{"formula": "Mg4SSeTe2", "sg": "P-42m, tetragonal", "case": "biaxially strained by +1% in the (001) plane", "xc": "PBEsol", "lowest optical phonon at the zone centre (negative if imaginary) [cm⁻¹]": 55.33, "mean electronic relative permittivity": 5.150, "long-wavelength refractive index (mean over directions)": 2.269}
{"formula": "Ce2SnSiO8", "sg": "I-4m2", "case": "+2% biaxial strain in the (110) plane", "xc": "SevenNet-0 (machine-learned potential)", "lowest optical phonon at the zone centre (negative if imaginary) [cm⁻¹]": 66.12}
{"formula": "AgScO2", "sg": "P63/mmc, hexagonal", "xc": "PBEsol", "lowest optical phonon at the zone centre (negative if imaginary) [cm⁻¹]": 42.36, "mean electronic relative permittivity": 6.072, "long-wavelength refractive index (mean over directions)": 2.464, "birefringence (extraordinary less ordinary index)": -0.127}
{"formula": "YAlN2", "sg": "P3m1", "xc": "PBEsol", "lowest optical phonon at the zone centre (negative if imaginary) [cm⁻¹]": 169.9, "mean electronic relative permittivity": 6.223, "long-wavelength refractive index (mean over directions)": 2.495, "birefringence (extraordinary less ordinary index)": -0.138}
{"formula": "normal spinel MgAl2O4", "case": "biaxially strained by -1.5% in the (001) plane", "xc": "PBEsol", "lowest optical phonon at the zone centre (negative if imaginary) [cm⁻¹]": 250.2, "mean lattice thermal conductivity at 300 K [W/(m K)]": 36.23, "lattice thermal conductivity across the c axis at 300 K [W/(m K)]": 36.50, "lattice thermal conductivity along the c axis at 300 K [W/(m K)]": 35.71, "mean lattice thermal conductivity at 300 K with a single isotope of each element [W/(m K)]": 36.66, "experiment": "unstrained MgAl2O4 (Fd-3m): thermal conductivity = 15 W/(m K) (ceramic); unstrained MgAl2O4 (spinel, Fd-3m): thermal conductivity = 14.6 W/(m K) (298 K)"}
{"formula": "Y4P2Se3", "sg": "P-6m2, hexagonal", "xc": "MACE-MPA-0 (machine-learned potential)", "lowest optical phonon at the zone centre (negative if imaginary) [cm⁻¹]": -28.90}
{"formula": "B2NAs", "sg": "P-4m2, tetragonal", "case": "-1.5% [110] uniaxial strain", "xc": "PBEsol", "lowest optical phonon at the zone centre (negative if imaginary) [cm⁻¹]": 304.3}
{"formula": "TiWAl2", "sg": "P4/mmm, tetragonal", "xc": "PBE", "lowest optical phonon at the zone centre (negative if imaginary) [cm⁻¹]": 109.2}
{"formula": "antifluorite Li2O", "case": "biaxially strained by +3.6% in the (001) plane", "xc": "PBEsol", "lowest optical phonon at the zone centre (negative if imaginary) [cm⁻¹]": 390.6, "mean electronic relative permittivity": 2.955, "long-wavelength refractive index (mean over directions)": 1.719, "birefringence (extraordinary less ordinary index)": 0.006, "experiment": "unstrained Li2O (Fm-3m): electronic permittivity = 2.68 (infrared reflectivity), refractive index = 1.644 (at 589 nm, handbook value)"}
{"formula": "ZnAl2O4 spinel", "sg": "Fd-3m, cubic", "xc": "PBEsol", "lowest optical phonon at the zone centre (negative if imaginary) [cm⁻¹]": 187.9, "mean lattice thermal conductivity at 300 K [W/(m K)]": 28.36, "mean lattice thermal conductivity at 300 K with a single isotope of each element [W/(m K)]": 29.13, "experiment": "thermal conductivity = 27.3 W/(m K) (ceramic, 97.0% dense, xenon flash)"}
{"formula": "PtSi", "sg": "P213, cubic", "case": "same cell size and shape as CoSi", "xc": "SevenNet-0 (machine-learned potential)", "lowest optical phonon at the zone centre (negative if imaginary) [cm⁻¹]": 95.22}
{"formula": "ScPd3", "sg": "Pm-3m, cubic", "case": "same cell size and shape as TiPd3", "xc": "PET-OMAD-S (machine-learned potential)", "lowest optical phonon at the zone centre (negative if imaginary) [cm⁻¹]": 159.1}